fcc iridium
functional: PET-OMAD-S (machine-learned potential)
shear modulus (Hill average): 260.1 GPa
Young's modulus (Hill average): 637.1 GPa
elastic constant C11: 675.3 GPa
elastic constant C12: 240.9 GPa
elastic constant C44: 293.4 GPa
highest zone-centre vibration of the computed cell: 186.3 cm⁻¹
expt.: shear modulus = 210 GPa (fcc, 293 K), Young's modulus = 527 GPa (dynamic), C11 = 580 GPa (single crystal, 300 K), C12 = 242 GPa (single crystal, 300 K), C44 = 270 GPa (0 K)

tetragonal YC2 [I4/mmm]
functional: GGA-PBE
lowest optical phonon at the zone centre (negative if imaginary): 320.1 cm⁻¹

indium zinc sulfide [I$\bar{4}$, No. 82]
functional: HSE
computed least direct gap: 2.66 eV
expt.: ZnIn2S4 (hexagonal, P63mc): band gap = 2.4 eV (powder, UV-vis diffuse reflectance)

Cd$_2$MgTe$_4$Zn [Cm, No. 8], +4.5% [100]/[010] shear strain
functional: GLLB-SC
hole mass (harmonic mean over directions): 0.282 m_e

AuAlTe2 [Ibam], temperature: 300, carriers: electrons, doping: 19
functional: r²SCAN
electronic permittivity, as AMSET was given it: 8.0

α-Sn [Fd-3m], +2% uniaxial strain along [111]
functional: GGA-PBE
density of states within about 0.2 eV of the Fermi level: 0.083 states/eV per atom
energy relative to the unstrained cell: 2.583 meV/atom
uniaxial stress, positive in tension: 1.180 GPa

AcBMoO$_6$ [P2$_1$, No. 4]
functional: r²SCAN+rVV10
energy above competing phases: -12 meV/atom
cohesive energy: 6.59 eV/atom

FeLaO$_6$SrTi [F$\bar{4}$3m, No. 216]
functional: r²SCAN+U
formation energy: -3.1 eV/atom

technetium [Fm$\bar{3}$m, No. 225]
functional: r²SCAN
volume: 14 Å³/atom
expt.: Tc (P63/mmc): volume = 14.30 Å³/atom (diffraction)

LaLiO$_2$ [P2$_1$/c, No. 14]
functional: HSE
computed band gap: 5.2 eV

PRuSr [P4/nmm, No. 129]
functional: r²SCAN+rVV10
magnetic moment: 0.0 μB/atom

TaNbN2 [P-3m1]
functional: GGA-PBE
computed band gap: 0.0 eV

SnW3O8 [Immm]
functional: LAK
computed band gap: 0.0 eV

KCrCl3 [I4/mcm]
functional: r²SCAN+U
magnetic moment: 0.8 μB/atom

alpha-copper gallium oxide, biaxially strained by +2.4% in the (0001) plane
functional: GGA-PBEsol
remark: doubtful
lattice thermal conductivity along the c axis at 300 K: 32.30 W/(m K)
mean lattice thermal conductivity at 300 K with a single isotope of each element: 20.92 W/(m K)

CsCu$_2$S$_2$ [Imm2, No. 44]
functional: r²SCAN+rVV10
density: 4.85 g/cm³
energy above competing phases: 31 meV/atom
cohesive energy: 3.73 eV/atom
states at Fermi level: 0.45 per eV per atom

pyrite-type iron diselenide
functional: PET-OMAD-S (machine-learned potential)
remark: without LO-TO splitting
highest zone-center phonon: 303 cm-1

CuLaSi [P6$_3$/mmc, No. 194]
functional: r²SCAN
remark: doubtful
density of states within about 0.2 eV of the Fermi level: 0.317 states/eV per atom

K2NiBr3Cl [Immm]
functional: r²SCAN+rVV10
largest atomic moment: 1.49 μB
magnetisation: 0.00 T
lead of parallel spins over the best other order: -183 meV per magnetic atom

AgCuI$_2$ [I$\bar{4}$2d, No. 122]
functional: HSE
computed band gap: 2.4 eV

SSeSn, freestanding sheet, bilayer, 180° twist, S on top of S
functional: PBE+D3(BJ)
binding energy of the two layers: 0.317 J/m²

Ca$_7$K [Fm$\bar{3}$m, No. 225]
functional: r²SCAN
formation energy: 0.1 eV/atom

HfK$_2$O$_3$ [Cmc2$_1$, No. 36]
functional: r²SCAN+rVV10
remark: without LO-TO splitting
highest zone-center phonon: 739 cm-1

MgZn3F8 [Immm]
functional: GGA-PBEsol
static dielectric constant: 7

B$_5$OScTi$_3$ [Cmcm, No. 63], spin-paired calculation
functional: r²SCAN
density: 4.55 g/cm³
cohesive energy: 6.66 eV/atom
states at Fermi level: 0.365 per eV per atom

Al$_2$IrRh [P4/mmm, No. 123], 2/2 superlattice
functional: GGA-PBEsol
resistivity from phonons at 300 K (in the basal plane): 4.863 μΩ cm
resistivity from phonons at 300 K (along c): 4.849 μΩ cm
electron-phonon coupling constant λ: 0.103
electrons' mean free path at 300 K: 70.54 nm

mitrofanovite Pt$_3$Te$_4$, (10$\bar{1}$1)-oriented surface, 6.9 Å slab
functional: GGA-PBEsol
remark: doubtful: it includes the strain energy of another functional's geometry
surface energy: 0.8 J/m2

CdMgP$_4$Sn$_2$ [I$\bar{4}$, No. 82]
functional: HSE
computed least direct gap: 1.69 eV
density: 4.10 g/cm³

smithsonite (zinc carbonate) [R$\bar{3}$c, No. 167]
functional: r²SCAN
bulk modulus: 136 GPa
expt.: bulk modulus = 124 GPa (compression equation of state)

GaAl4As4Sb [R3m], -2.4% biaxial strain in the (0001) plane
functional: HSEsol
computed smallest direct gap: 0.939 eV

CaF$_5$Ga [C2/c, No. 15]
functional: TASK
computed excess of the least direct gap over the band gap in TASK: 0.00 eV

Cs$_4$Ga$_5$Pd [I4mm, No. 107]
functional: r²SCAN, for the best-conducting or the mean polarisation
energy of the lowest plasmon for the best-conducting or the mean polarisation: 7.99 eV